First-principles data

Within PET-OMAD-S (machine-learned potential), Pd3PtS4 (#69) is found to have a mean linear thermal expansion coefficient at 300 K of 8.793 10⁻⁶/K, a mean Grüneisen parameter at 300 K of 1.315, a heat capacity at constant pressure at 300 K of 177.36 J/(mol K) and an entropy at 298.15 K of 231.52 J/(mol K).

Within GGA-PBEsol, ReOs (#51) is found to have a mean linear thermal expansion coefficient at 300 K of 4.835 10⁻⁶/K, a mean Grüneisen parameter at 300 K of 2.181, a heat capacity at constant pressure at 300 K of 48.88 J/(mol K) and an entropy at 298.15 K of 66.94 J/(mol K).

Within GGA-PBEsol, YSc3Pt4Sb4 (P-43m) is found to have a mean linear thermal expansion coefficient at 300 K of 8.878 10⁻⁶/K, a mean Grüneisen parameter at 300 K of 1.769, a heat capacity at constant pressure at 300 K of 288.5 J/(mol K), an entropy at 298.15 K of 425.8 J/(mol K) and a birefringence (extraordinary less ordinary index) of 0.000.

Experimentally, MgO (Fm-3m) has a linear thermal expansion coefficient of 11.2 10⁻⁶/K (powder, 300 K, X-ray diffraction). Experimentally, MgO (periclase) has a standard entropy of 6.44 cal/(mol K) (298 K, macrocrystalline). Experimentally, MgO (periclase, Fm-3m) has a heat capacity of 37.8 J/(mol K) (298 K). Experimentally, MgO (phase not stated) has a Grüneisen parameter of 1.54 (thermodynamic gamma). Within GGA-PBEsol, B3 magnesia (MgO) is found to have a mean linear thermal expansion coefficient at 300 K of 5.322 10⁻⁶/K, a mean Grüneisen parameter at 300 K of 0.752, a heat capacity at constant pressure at 300 K of 36.82 J/(mol K) and an entropy at 298.15 K of 30.32 J/(mol K).

When Sr (Fm-3m) is measured, the linear thermal expansion coefficient is 23 10⁻⁶/K (fcc, 293 K), the Grüneisen parameter is 1, the heat capacity is 26.3 J/(mol K) (298 K) and the standard entropy is 54.4 J/(mol K) (298 K). Sr (Fm-3m) was studied in GGA-PBEsol, where its mean linear thermal expansion coefficient at 300 K equals 22.68 10⁻⁶/K, its mean Grüneisen parameter at 300 K equals 1.065, its heat capacity at constant pressure at 300 K equals 25.22 J/(mol K) and its entropy at 298.15 K equals 52.92 J/(mol K).

In the lab, Mo (Im-3m) shows a linear thermal expansion coefficient of 5 10⁻⁶/K (at STP), a Grüneisen parameter of 1.57 (bcc, 298 K, from expansion, compressibility and heat capacity), a heat capacity of 24.1 J/(mol K) (298.15 K, evaluated compilation) and a standard entropy of 28.7 J/(mol K) (298 K). Within r²SCAN, Mo (molybdenum) is found to have a mean linear thermal expansion coefficient at 300 K of 4.949 10⁻⁶/K, a mean Grüneisen parameter at 300 K of 1.628, a heat capacity at constant pressure at 300 K of 23.72 J/(mol K) and an entropy at 298.15 K of 28.55 J/(mol K).

Experimentally, CaCN2 (F5_1, R-3m) has a standard entropy of 81.6 J/(mol K) (298 K). Experimentally, CaCN2 (R-3m) has a heat capacity of 83.24 J/(mol K) (298.15 K). CaCN2 (C2/m) was studied in GGA-PBEsol, where its mean linear thermal expansion coefficient at 300 K equals 9.350 10⁻⁶/K, its mean Grüneisen parameter at 300 K equals 0.981, its heat capacity at constant pressure at 300 K equals 68.96 J/(mol K) and its entropy at 298.15 K equals 70.92 J/(mol K).

As measured, AgI (phase not stated) has a linear thermal expansion coefficient of -2.5 10⁻⁶/K, a heat capacity of 13.64 cal/(mol K) (301.37 K) and a standard entropy of 114 J/(mol K) (298 K). Within GGA-PBEsol, rock-salt silver(I) iodide (AgI) is found to have a mean linear thermal expansion coefficient at 300 K of 31.06 10⁻⁶/K, a mean Grüneisen parameter at 300 K of 2.867, a heat capacity at constant pressure at 300 K of 53.36 J/(mol K) and an entropy at 298.15 K of 110.26 J/(mol K).

Within PET-OMAD-S (machine-learned potential), SnPb3 (#221) is found to have a mean linear thermal expansion coefficient at 300 K of 30.94 10⁻⁶/K, a mean Grüneisen parameter at 300 K of 2.817, a heat capacity at constant pressure at 300 K of 107.04 J/(mol K) and an entropy at 298.15 K of 248.92 J/(mol K).

As measured, Sc (P63/mmc) has a linear thermal expansion coefficient of 10.2 10⁻⁶/K (α, polycrystal, 298 K), a Grüneisen parameter of 1.16 (hcp (α), 298 K), a heat capacity of 6.16 cal/(mol K) (hcp, 298.15 K) and a standard entropy of 34.64 J/(mol K) (hexagonal, 298.15 K). Within GGA-PBEsol, hcp scandium (Sc) is found to have a mean linear thermal expansion coefficient at 300 K of 8.905 10⁻⁶/K, a mean Grüneisen parameter at 300 K of 0.876, a heat capacity at constant pressure at 300 K of 25.10 J/(mol K) and an entropy at 298.15 K of 34.00 J/(mol K).

SrFe2P2 (#139) was studied in GGA-PBEsol, where its mean linear thermal expansion coefficient at 300 K equals 10.02 10⁻⁶/K, its mean Grüneisen parameter at 300 K equals 1.119, its heat capacity at constant pressure at 300 K equals 110.15 J/(mol K) and its entropy at 298.15 K equals 122.50 J/(mol K).

Experimentally, NaBr (Fm-3m) has a linear thermal expansion coefficient of 42 10⁻⁶/K (rocksalt, 293 K), a Grüneisen parameter of 1.56 (298.15 K, thermodynamic), a heat capacity of 51.38 J/(mol K) (298 K) and a standard entropy of 87 J/(mol K) (cubic, 298 K). rock-salt NaBr (Fm-3m) was studied in GGA-PBEsol, where its mean linear thermal expansion coefficient at 300 K equals 38.94 10⁻⁶/K, its mean Grüneisen parameter at 300 K equals 1.628, its heat capacity at constant pressure at 300 K equals 51.36 J/(mol K) and its entropy at 298.15 K equals 86.30 J/(mol K).

InBiO4 (#65) was studied in GGA-PBEsol, where its mean linear thermal expansion coefficient at 300 K equals 3.833 10⁻⁶/K, its mean Grüneisen parameter at 300 K equals 0.641, its heat capacity at constant pressure at 300 K equals 120.42 J/(mol K) and its entropy at 298.15 K equals 139.26 J/(mol K).

B2 ScCu was studied in PET-OMAD-S (machine-learned potential), where its mean linear thermal expansion coefficient at 300 K equals 13.72 10⁻⁶/K, its mean Grüneisen parameter at 300 K equals 1.554, its heat capacity at constant pressure at 300 K equals 48.56 J/(mol K) and its entropy at 298.15 K equals 74.00 J/(mol K).

CsCl-type ruthenium monoaluminide (RuAl) was studied in r²SCAN, where its mean linear thermal expansion coefficient at 300 K equals 7.606 10⁻⁶/K, its mean Grüneisen parameter at 300 K equals 1.803, its heat capacity at constant pressure at 300 K equals 45.76 J/(mol K) and its entropy at 298.15 K equals 50.40 J/(mol K).

beta-platinum(IV) oxide (PtO2) (#58) was studied in r²SCAN, where its mean linear thermal expansion coefficient at 300 K equals 4.714 10⁻⁶/K, its mean Grüneisen parameter at 300 K equals 1.220, its heat capacity at constant pressure at 300 K equals 52.68 J/(mol K) and its entropy at 298.15 K equals 47.52 J/(mol K).

When AlB2 (P6/mmm) is measured, the heat capacity is 43.64 J/(mol K) (AlB2 type) and the standard entropy is 34.73 J/(mol K) (298.15 K). AlB2 (aluminium diboride) (#191) was studied in PET-OMAD-S (machine-learned potential), where its mean linear thermal expansion coefficient at 300 K equals 11.82 10⁻⁶/K, its mean Grüneisen parameter at 300 K equals 2.032, its heat capacity at constant pressure at 300 K equals 48.90 J/(mol K) and its entropy at 298.15 K equals 35.31 J/(mol K).

chalcopyrite MgSiP2 (I-42d) was studied in PET-OMAD-S (machine-learned potential), where its mean linear thermal expansion coefficient at 300 K equals 3.907 10⁻⁶/K, its mean Grüneisen parameter at 300 K equals 0.506, its heat capacity at constant pressure at 300 K equals 83.68 J/(mol K) and its entropy at 298.15 K equals 91.96 J/(mol K).

Within GGA-PBEsol, La3YP4 (Pm-3m) is found to have a mean linear thermal expansion coefficient at 300 K of 9.407 10⁻⁶/K, a mean Grüneisen parameter at 300 K of 1.490, a heat capacity at constant pressure at 300 K of 189.28 J/(mol K) and an entropy at 298.15 K of 256.80 J/(mol K).

Measurements on Fe (Im-3m) find a Grüneisen parameter of 1.7 (298 K, from compiled expansion) and a standard entropy of 6.49 cal/(mol K) (298 K, low-temperature calorimetry). Measurements on Fe (bcc, Im-3m) find a heat capacity of 25 J/(mol K) (293 K). Measurements on Fe (α, bcc, Im-3m) find a linear thermal expansion coefficient of 11.9 10⁻⁶/K (273 to 373 K). Within GGA-PBEsol, Fe (Fm-3m) (remark: doubtful) is found to have a mean linear thermal expansion coefficient at 300 K of 8.939 10⁻⁶/K, a mean Grüneisen parameter at 300 K of 2.147, a heat capacity at constant pressure at 300 K of 24.20 J/(mol K) and an entropy at 298.15 K of 26.00 J/(mol K).

When SrPd2As2 (I4/mmm) is measured, the heat capacity is 124 J/(mol K) (300 K, relaxation calorimetry). Within PET-OMAD-S (machine-learned potential), SrPd2As2 (Fmmm) is found to have a mean linear thermal expansion coefficient at 300 K of 16.51 10⁻⁶/K, a mean Grüneisen parameter at 300 K of 2.051, a heat capacity at constant pressure at 300 K of 124.20 J/(mol K) and an entropy at 298.15 K of 206.35 J/(mol K).

ordered Si0.75Ge0.25O2 (#5) was studied in PET-OMAD-S (machine-learned potential), where its mean linear thermal expansion coefficient at 300 K equals 22.61 10⁻⁶/K, its mean Grüneisen parameter at 300 K equals 0.526, its heat capacity at constant pressure at 300 K equals 48.09 J/(mol K) and its entropy at 298.15 K equals 50.13 J/(mol K).

Within PET-OMAD-S (machine-learned potential), PdPt3Al8 (#221) is found to have a mean linear thermal expansion coefficient at 300 K of 7.722 10⁻⁶/K, a mean Grüneisen parameter at 300 K of 1.369, a heat capacity at constant pressure at 300 K of 274.6 J/(mol K) and an entropy at 298.15 K of 342.5 J/(mol K).

ordered LiTa0.5Nb0.5O3 (#146) was studied in GGA-PBEsol, where its mean linear thermal expansion coefficient at 300 K equals 11.37 10⁻⁶/K, its mean Grüneisen parameter at 300 K equals 1.394, its heat capacity at constant pressure at 300 K equals 96.50 J/(mol K) and its entropy at 298.15 K equals 89.55 J/(mol K).